Simulation summary

When tetragonal CsNaCdS₂ (space group I4̄m2, No. 119) is calculated with GGA-PBEsol, the hole mass (harmonic mean over directions) is 0.683 m_e, the shear modulus (Hill average) is 12.93 GPa, the Young's modulus (Hill average) is 32.92 GPa, the elastic constant C11 is 54.99 GPa and the elastic constant C12 is 13.45 GPa.
We ran r²SCAN on orthorhombic CoSi (cobalt monosilicide) (space group Pnma, No. 62) (+1% [010] uniaxial strain) and found that its lowest optical phonon at the zone centre (negative if imaginary) is 154.6 cm⁻¹.
When triclinic C₃H₁₂NNaO₈P₂ (010) (space group P1̄, No. 2) (outermost layer O, subsurface H) is calculated with r²SCAN+rVV10, the filled surface states above valence top is 0.26 eV and the tensile surface stress averaged over directions is -0.2 N/m.
We ran r²SCAN on monoclinic Rb₂Hf₂O₅ (space group C2/m, No. 12) and found that its hole self-trapping energy is 0.74 eV and its depth of the self-trapped hole's level is 1.88 eV.
When fluorite-type PtIn₂(110)/cubic AlP(110) is calculated with r²SCAN+rVV10 (remark: this method failed a lab check: work of separation), the work of separation is 1.21 J/m².
We ran r²SCAN on tetragonal Zr₄AuGe (space group P4/mcc, No. 124) and found that its permittivity at 633 nm (ε1) is -1.8 and its permittivity at 633 nm (ε2) is 21.
We ran HSE06+BSE on orthorhombic GeS₂ (germanium disulfide) (space group Pna2₁, No. 33) and found that its binding energy of the lowest direct exciton is 0.465 eV, its energy of the lowest bright exciton is 3.071 eV and its refractive index at 589 nm with excitons is 2.635. In the lab, GeS2 (amorphous) shows a refractive index of 2.2 (at 589 nm).
We ran GGA-PBEsol on orthorhombic MgZn₃S₂Se₂ (space group Amm2, No. 38) and found that its lowest optical phonon at the zone centre (negative if imaginary) is 55.67 cm⁻¹, its mean lattice thermal conductivity at 300 K is 11.14 W/(m K) and its mean lattice thermal conductivity at 300 K with a single isotope of each element is 11.59 W/(m K).
When tetragonal Ca₂Mg₂ThGe₃O₁₂ (space group I4₁/acd, No. 142) is calculated with HSE, the calculated least direct gap is 5.12 eV.
We ran r²SCAN on orthorhombic Ta₄ReWMnCr (space group Pmm2, No. 25) and found that its density of states within about 0.4 eV of the Fermi level is 0.567 states/eV per atom.
When rock-salt NaCl (space group Fm-3m) (at 300 K) is calculated with r²SCAN, the median free path (heat carriers) is 12 nm, the median speed (heat carriers) is 2.4 km/s and the median lifetime (heat carriers) is 4.6 ps.
When triclinic Ca₅FeSi₆O₁₈ (space group P1̄, No. 2) (temperature: 600 K) is calculated with r²SCAN+U, the lattice thermal conductivity (a) is 2.9 W/(m K), the lattice thermal conductivity (b) is 1.8 W/(m K) and the lattice thermal conductivity (c) is 2.0 W/(m K).
When trirutile zinc tantalate is calculated with r²SCAN, the Frohlich coupling (hole) is 3.1 and the Frohlich coupling (electron) is 3.5.
We ran r²SCAN with the coupling to phonons on rhombohedral Ni₂CuSi₄ (space group R3̄m, No. 166) and found that its Sommerfeld coefficient γ in r2SCAN, with any correction for spin-orbit coupling is 5.07 mJ/(mol K²).
We ran rVV10 on tetragonal AgH₄MoNS₄ (space group I4̄, No. 82) and found that its lowest optical phonon at the zone centre (negative if imaginary) is -179.4 cm⁻¹.
When the (11-20) surface of Y6TeO12 (space group R-3) (ending in Y over O, from the bulk band edges) is calculated with r²SCAN, the surface electron affinity is 0.90 eV.
We ran r²SCAN on hexagonal Sc₂AsP (space group P6₃/mmc, No. 194) (remark: metallic, and in good metals electrons carry most of the heat) and found that its bulk over shear modulus is 1.48, its longitudinal sound speed is 6.72 km/s, its transverse sound speed is 4.01 km/s, its mean sound speed is 4.44 km/s, its Debye temperature is 487 K and its minimum lattice thermal conductivity is 1.1 W/(m K).
When Mn2Se3 (space group C2/m) is calculated with PBEsol+DMFT at 600 K with a fixed double counting, the magnetic ions' share of the states at the poorer edge of the gap by DMFT, taken as 0 if there is no gap or a wide band sets it is 0.00 %.
When rhombohedral NaSc₃Cl₈ (space group R3̄m, No. 166) is calculated with r²SCAN+rVV10, the mean Bader basin volume (Na) is 8.1 Å³, the mean Bader basin volume (Sc) is 10.9 Å³ and the mean Bader basin volume (Cl) is 30.1 Å³.
We ran PBE0 on orthorhombic N (nitrogen) (space group Immm, No. 71) and found that its calculated smallest direct gap is 10.37 eV. Experimentally, N2 (Pa-3) has an optical gap of 8.5 eV (film, 6 K, VUV absorption).
When orthorhombic SrGa₂Te₄(110)/hexagonal WSe₂(0001), lattice match 2 is calculated with r²SCAN+rVV10, the work of separation is 0.170 J/m², the shortest distance across is 3.47 Å and the interface dipole is -0.0651 eV.
We ran r²SCAN+rVV10 on tetragonal Ba₃Bi₂ (space group I4̄2d, No. 122) and found that its nearest neighbours (Ba–Bi) is 3.44 Å.
When tetragonal CaIr₄Sn₆ (space group I4̄2m, No. 121) is calculated with r²SCAN, the mean interband ε2 from 800 to 2500 nm is 8.9.
When a-Ge₂₇Se₄₇Si₅Te₂₁ is calculated with r²SCAN+rVV10 (remark: a learned potential made the glass; this method failed its lab check; its conductivities tend to be low), the Allen-Feldman thermal conductivity at 300 K is 0.135 W/(m K) and the thermal diffusivity at 300 K is 0.112 mm²/s.
We ran r²SCAN+rVV10 on monoclinic Tl₅PaS₄ (space group C2/m, No. 12) and found that its plasma frequency is 1.58 eV, its rms Fermi velocity is 3.52 ×10⁵ m/s, its resistivity times mean free path is 77.8 ×10⁻¹⁶ Ω m², its lowest plasma frequency is 0.84 eV, its highest plasma frequency is 2.22 eV and its resistivity times mean free path along best axis is 46.5 ×10⁻¹⁶ Ω m².
We ran r²SCAN on tetragonal SrCrCoPdP₃ (space group P4mm, No. 99) and found that its formation energy is -0.52 eV per atom.
When Y6Cu2In (space group Immm) is calculated with r²SCAN, the mean Bader basin volume (Y) is 22.6 Å³, the mean Bader basin volume (Cu) is 29.3 Å³ and the mean Bader basin volume (In) is 46.1 Å³.
When hexagonal LaCo₄Ga (space group P6/mmm, No. 191) is calculated with r²SCAN, the calculated band gap is 0.00 eV.
When Cs2BeBr4 (space group P21/m) is calculated with r²SCAN+rVV10, the electron mass (along b) is 0.37 m_e and the electron mass (across that direction) is 0.36 m_e.
We ran r²SCAN with HSE06 band edges on gallium-site magnesium in GaN (gallium nitride) (Δμ at the growth limit of lowest defect ΔHf) and found that its formation energy with Fermi level in mid gap is 0.82 eV.
When rhombohedral Bi₆GeTe₁₀ (space group R3̄m, No. 166) is calculated with r²SCAN+rVV10, the distance to the next valence band is 0.02 eV.
When tetragonal Ca₂Ni₇AlP₃ (space group I4̄m2, No. 119) is calculated with r²SCAN, the mean Bader basin volume (Ca) is 11.9 Å³, the mean Bader basin volume (Ni) is 13.6 Å³, the mean Bader basin volume (Al) is 6.0 Å³ and the mean Bader basin volume (P) is 17.6 Å³.